First-principles data

Calculations on Ba2CuPt3Sn4 (P-4m2) (at 0.5 GPa) with PET-OMat-S (machine-learned potential) yield a cell volume per atom of 24.6 A^3/atom.
With DFT-PBEsol, we obtain for NbCu7 (Fm-3m) a cell volume per atom of 12.5 A^3/atom.
Calculations on Mn6O12V (R-3) with r²SCAN+U yield a cell volume per atom of 9.9 A^3/atom.
Calculations on BiGaIn (P21/m) with r²SCAN+rVV10 yield a cell volume per atom of 25.6 A^3/atom.
Calculations on La8PdGe5 (I-4) with DFT-r2SCAN yield a cell volume per atom of 29.3 A^3/atom.
Calculations on NNiSiSr (P4/nmm) with r²SCAN+rVV10 yield a cell volume per atom of 15.3 A^3/atom.
With r²SCAN+U+rVV10, we obtain for K2AgVCl6 (C2/m) a cell volume per atom of 25.5 A^3/atom.
With vdW-DF2, we obtain for AlLaMgY (P42/mmc) a cell volume per atom of 28.3 A^3/atom.
Calculations on O12Pm6W (R-3) with DFT-r2SCAN yield a cell volume per atom of 14.8 A^3/atom.
With DFT-r2SCAN, we obtain for InIr2Y2 (Immm) (+3% (100) biaxial strain) a cell volume per atom of 22.1 A^3/atom.
Calculations on Co4SnU (F-43m) ([111] axis strained uniaxially by +1%) with DFT-PBEsol yield a cell volume per atom of 13.5 A^3/atom.
With DFT-r2SCAN, we obtain for Ca6In2O (Fm-3m) a cell volume per atom of 27.3 A^3/atom.
Calculations on Ag4Cu3F12Rb (Im-3) with r²SCAN+U yield a cell volume per atom of 14.6 A^3/atom.
Calculations on Pt5Se3Te (P3m1) with vdW-DF3-opt2 yield a cell volume per atom of 20.2 A^3/atom.
With r²SCAN+SOC, we obtain for ordered In0.5Ga0.5As0.5Sb0.5 (P4mm) a cell volume per atom of 26.0 A^3/atom.
With DFT-r2SCAN, we obtain for Pd6Au5Sb (Immm) a cell volume per atom of 16.5 A^3/atom.
Calculations on Ca4RuSi (P4/nmm) with DFT-r2SCAN yield a cell volume per atom of 31.9 A^3/atom.
In experiments on TaO (Fm-3m), the volume is 10.50 Å³/atom (diffraction). With DFT-r2SCAN, we obtain for TaO (P4/nmm) a cell volume per atom of 11.5 A^3/atom.
As measured, GaMgY (P-62m) at ambient pressure has a volume of 22.47 Å³/atom (293 K, diffraction). Calculations on GaMgY (P63mc) (at 4 GPa) with DFT-HSE06 yield a cell volume per atom of 21.4 A^3/atom.
Calculations on Al4AsGaInN5 (Cm) with DFT-r2SCAN yield a cell volume per atom of 12.9 A^3/atom.
Calculations on C15H17N5O (P-1) with r²SCAN+rVV10 yield a cell volume per atom of 8.7 A^3/atom.
With DFT-r2SCAN, we obtain for FePZr (P-62m) a cell volume per atom of 14.5 A^3/atom.
Calculations on LaSbTeY (R3m) with r²SCAN+rVV10 yield a cell volume per atom of 31.7 A^3/atom.
Measurements on PbO2 (P42/mnm) find a volume of 13.88 Å³/atom (diffraction). With DFT-PBEsol, we obtain for β-PbO2 (P42/mnm) a cell volume per atom of 14.2 A^3/atom.
With DFT-r2SCAN, we obtain for GaGe2SbTi2 (Cmcm) a cell volume per atom of 17.4 A^3/atom.
Calculations on Ir3Rh (Cmmm) with DFT (LDA) yield a cell volume per atom of 13.7 A^3/atom.
Calculations on Fe2PdY6 (Immm) with DFT-r2SCAN yield a cell volume per atom of 25.0 A^3/atom.
Calculations on Na2SnAs2Se6 (P-3) with r²SCAN+rVV10 yield a cell volume per atom of 25.4 A^3/atom.
Calculations on MgO6PdSr3 (R-3c) with DFT-r2SCAN yield a cell volume per atom of 13.4 A^3/atom.
With r²SCAN+U+rVV10, we obtain for Cl8CuMn2Tl3 (P-3m1) a cell volume per atom of 26.8 A^3/atom.
With DFT-r2SCAN, we obtain for F7Fr2RbSi (Cmmm) a cell volume per atom of 19.1 A^3/atom.
Calculations on La6CP2S3 (C2/m) with r²SCAN+rVV10 yield a cell volume per atom of 25.5 A^3/atom.